[HSEsol] α-GaO(OH) (Pnma): calculated band gap = 5.65 eV [measured: GaO(OH) (Pnma): band gap 4.9 eV (nanostructure, UV-vis absorption)]
[DFT-PBEsol] Cu2CdSiSe2Te2 (Fmm2, #42): bulk modulus = 61 GPa
[DFT-r2SCAN] Be3P2 (P42/nmc, #137): rms displacement at 298 K (Be, c) = 0.094 Å, rms displacement at 298 K (Be, perpendicular to c) = 0.095 Å, rms displacement at 298 K (P, c) = 0.076 Å, rms displacement at 298 K (P, perpendicular to c) = 0.077 Å
[HISS] Cr3B2 (P4/mbm, #127), (101) slab, 7.6 Å film: work function = 4.18 eV
[r²SCAN with HSE06 band edges] CuZn2AlSe4 (I-42m, #121), magnesium atom occupying a copper lattice site, in the growth that favours it most: formation energy with Fermi level in mid gap = 0.50 eV
[HISS] Au3BiS4 (I-42m, #121): calculated band gap = 0.00 eV
[DFT-HSE06] BaEu2NiO5 (Immm): sizes of the largest moments within atomic spheres (Eu) = 5.91 μB, sizes of the largest moments within atomic spheres (Ni) = 1.65 μB
[r²SCAN+rVV10] ZrSiO4(100)–Cd(0001) interface: spacing = 2.50 Å
[MS2] TaAuGa2 (P4/mmm): density of states within about 0.2 eV of the Fermi level = 0.363 states/eV per atom, mean Fermi velocity = 5.040 10⁵ m/s
[DFT-HSE06] D022 VAl3, zirconium atom occupying an aluminum lattice site (site 1 of 2), 1 in 27 (remark: doubtful: the average over energy may be far from the value at the Fermi level itself, and can even change the other way): density of states within about 0.4 eV of the Fermi level = 0.157 states/eV per atom
[r²SCAN+rVV10] KGeSb (R3m): energy of formation = -0.34 eV per atom
[r²SCAN shifted to the HSE06 gap] AgPtRhO4 (Imma, #74): refractive index at long wavelengths = 2.70, electronic permittivity = 7.30, refractive index at 589 nm = 3.03, birefringence at long wavelengths = 0.058, birefringence at 589 nm = 0.136, onset of direct absorption at 1 per μm = 2.40 eV
[DFT-PBEsol] Ag2BiAsO6 (C2, #5): lowest optical phonon at the zone centre (negative if imaginary) = 67.71 cm⁻¹
[DFT-r2SCAN] InRhPuO6 (P-31c, #163): energy of formation = -1.93 eV per atom
[DFT-r2SCAN] CrTiVSe4 (Cm), at 300 K: lattice thermal conductivity = 6.0 W/(m K), isotopically pure lattice thermal conductivity = 6.2 W/(m K), lattice thermal conductivity in 100 nm grains = 4.1 W/(m K), lattice thermal diffusivity = 3.1 mm²/s, isochoric heat capacity = 1.95 MJ/(m³ K), heat capacity weighted anharmonic linewidth percent of frequency = 0.90
[DFT-r2SCAN] Sc6PtP2S3 (C2/m, #12): resistivity times mean free path along worst axis = 38.4 ×10⁻¹⁶ Ω m²
[DFT-r2SCAN] Bi3SbO7 (C2221, #20): energy of formation = -1.39 eV per atom
[DFT-r2SCAN] La2Zn3AlGe4 (P-4m2, #115): plasma frequency = 4.87 eV, rms Fermi velocity = 7.80 ×10⁵ m/s, resistivity times mean free path = 18.0 ×10⁻¹⁶ Ω m², lowest plasma frequency = 1.67 eV, highest plasma frequency = 5.84 eV, resistivity times mean free path along best axis = 12.8 ×10⁻¹⁶ Ω m²
[DFT-HSE06] MgAsS2Br (C2/m): calculated band gap = 2.14 eV
[r²SCAN shifted to the HSE06 gap] MnZrS3 (P21/m): calculated onset above band gap = 0.21 eV, onset of direct absorption at 10 per μm = 2.20 eV, direct absorption at 589 nm = 7.3 per μm, efficiency of an ideal solar cell 0.5 μm thick by direct absorption = 27.5 %
[r²SCAN + SOC] BaPdF4 (I4/mcm, #140), conduction electrons: Seebeck coefficient at 900 K (doping 1e+18 per cm³) = -776 μV/K, Seebeck coefficient at 900 K (doping 1e+19 per cm³) = -578 μV/K, Seebeck coefficient at 900 K (doping 1e+20 per cm³) = -380 μV/K, Seebeck coefficient at 900 K (doping 1e+21 per cm³) = -185 μV/K
[r²SCAN+rVV10] ScPt3(111)/Bi2Te2S(0001) interface: shortest distance across = 2.60 Å
[r²SCAN + SOC] BaFeIrAs2 (I-4m2, #119): magnetic anisotropy constant = 14.0 MJ/m³, magnetic anisotropy energy = 9.3 meV per magnetic atom
[GW (G₀W₀@HSE06)] Ag2HgZnCl4 (I-42m, #121): calculated band gap = 3.87 eV
[DFT-r2SCAN] Zn6Sb (P4/mmm, #123): volume = 17.3 Å³ per atom
[DFT-r2SCAN] Y3NiSn3 (C2/m, #12): states at the Fermi level per eV per atom of its element (Y 4d) = 0.67, states at the Fermi level per eV per atom of its element (Ni 3d) = 0.48, states at the Fermi level per eV per atom of its element (Sn 5s) = 0.015, states at the Fermi level per eV per atom of its element (Sn 5p) = 0.27
[DFT-r2SCAN] Au7Cu2In2 (Immm), +3% biaxial strain in the (001) plane, other dimensions held: mean distance to the nearest neighbour = 2.795 Å, shortest distance from In to its first shell of neighbours = 2.857 Å, longest distance from In to its first shell of neighbours = 3.265 Å
[DFT-r2SCAN] Ag3Sc3TiS8 (R-3m, #166): electron mass (in the ab plane) = 1.5 m_e, electron mass (along c) = 3.6 m_e
[HSE06+D3] WZ AlAs: net moment = 0.00 μB per atom
[r²SCAN with HSE06 band edges] K3Ge(OH)S3·H2O (P-1, #2), fluorine atom occupying an oxygen lattice site, site 2i at 0.4 0.0 0.29, in equilibrium with the phases into which the crystal would decompose: formation energy with Fermi level in mid gap = 1.37 eV
[DFT-r2SCAN] MnPd6Ge (P4/mmm, #123): net moment = 0.61 μB per atom
[r²SCAN+DMFT at 600 K with a fixed double counting] L10 MnPd (P4/mmm), double counting: fixed, bands: r2scan, kelvin: 600, wavelength: 5000: paramagnet's gap in DMFT's optics = 0.0 eV, reflectance at 5000 nm by DMFT = 84 %, absorption coefficient at 5000 nm by DMFT = 27.9 per μm, weight of the conductivity under 0.5 eV by DMFT, as a share of the bands' = 38 %, solar absorptance of a flat surface by DMFT = 37 %, daylight transmittance of a metal's 10 nm film by DMFT = 18 %